Computed values

HSE06 gives Ac2TeS2 (P-3m1) a theoretical least direct gap of 3.38 eV and a theoretical band gap with spin-orbit coupling of 2.97 eV.

HSE06 predicts that K2U2SnTe6 (C2/m) has a theoretical least direct gap of 1.42 eV.

HSE06 + SOC gives the Si–Si0.09375Ge0.90625 heterointerface, pseudomorphic on Ge(001) an electron barrier from the first layer into the second of 0.774 eV, a hole barrier from the first layer into the second of -0.466 eV, a theoretical first layer's gap of 0.469 eV and a theoretical second layer's gap of 0.776 eV.

r2SCAN gives inverse spinel Mg2TiO4 (Imma) an elastic constant (C11) of 253 GPa, an elastic constant (C12) of 69.7 GPa, an elastic constant (C13) of 132 GPa, an elastic constant (C22) of 334 GPa, an elastic constant (C23) of 117 GPa and an elastic constant (C33) of 224 GPa.

HSE06 gives TiS (P63/mmc) a volume of 14.4 Å³/atom. When TiS (P63/mmc) is measured, the volume is 15.18 Å³/atom (diffraction).

r2SCAN+rVV10 and HSE06 gives BiCu3O2(SeO3)2Cl (Pmmn) an electronic permittivity of 3.97, a refractive index of 1.99, a birefringence of 0.090, a reflectance below the gap of 0.110, an electronic polarisability of 25.9 Å³ per formula unit and a highest polar longitudinal frequency of 835 cm-1.

r2SCAN + SOC predicts that In4Se3S (P63mc) (remark: The undoped crystal's own electrons and holes change the coefficient by 10 μV/K or more up to 10¹⁸ per cm³ at 900 K, and the second set's often at heavier doping and lower temperature too. Those values hang on the gap, and on giving electrons and holes the same relaxation time. r2SCAN usually makes a gap too narrow. HSE06 gives these bands a gap of 1.25 eV) has a undoped carriers of each sign (600 K) of 2e+15 per cm³ and a undoped carriers of each sign (900 K) of 7.6e+16 per cm³.

r2SCAN+U predicts that KBa2CoO4 (I4/mmm) has a mean Bader basin volume (K) of 17.5 Å³, a mean Bader basin volume (Ba) of 23.5 Å³, a mean Bader basin volume (Co) of 12.4 Å³ and a mean Bader basin volume (O) of 14.8 Å³.

r2SCAN+rVV10 predicts that HfZr2N (C2221) has a mean surface energy of the equilibrium shape of 2.30 J/m², a flatness of the equilibrium shape of 1.035, an elongation of the equilibrium shape of 1.07, a sphericity of the equilibrium shape of 0.96 and a formation energy of a 5 nm particle of -0.758 eV per atom.

r2SCAN gives the Eu2Ge (101) surface (Pnma) (outermost layer Ge, subsurface Eu) a work function of 2.91 eV.

r2SCAN predicts that Ca3Pt2Si4 (C2/m) has a states at Fermi level with spin-orbit coupling of 0.38 per eV per atom and a cohesive energy with spin-orbit coupling of 4.74 eV/atom.

r2SCAN+U+rVV10 predicts that Ni(BF4)2 (C2/c) has an elastic constant (C11) of 48.0 GPa, an elastic constant (C12) of 13.6 GPa, an elastic constant (C13) of 13.2 GPa, an elastic constant (C22) of 14.2 GPa, an elastic constant (C23) of 4.2 GPa and an elastic constant (C33) of 32.9 GPa.

r2SCAN+U gives Tl2V5O13 (I4mm) a field gradient Vzz (Tl) of -2.92 ×10²¹ V/m² and a field gradient's asymmetry (Tl) of 0.46.

r2SCAN predicts that Cs2NaCaF6 (Fm-3m) has an electrons per atom (filled shells, Cs 5p) of 5.9, a band centre from the Fermi level (filled shells, Cs 5p) of -4.23 eV, an electrons per atom (filled shells, F 2p) of 5.7 and a band centre from the Fermi level (filled shells, F 2p) of -0.68 eV.

r2SCAN+rVV10 predicts that Mo2N(100) grown on Ta(110) has a work of separation of 4.77 J/m², a shortest distance across of 2.12 Å and a contact potential of -0.99 eV.

r2SCAN+U predicts that CoRhF6 (P-1) has an electron mass (at 18° from [1−11]) of 3.2 m_e and an electron mass (at 21° from [1−1−1]) of 4.4 m_e.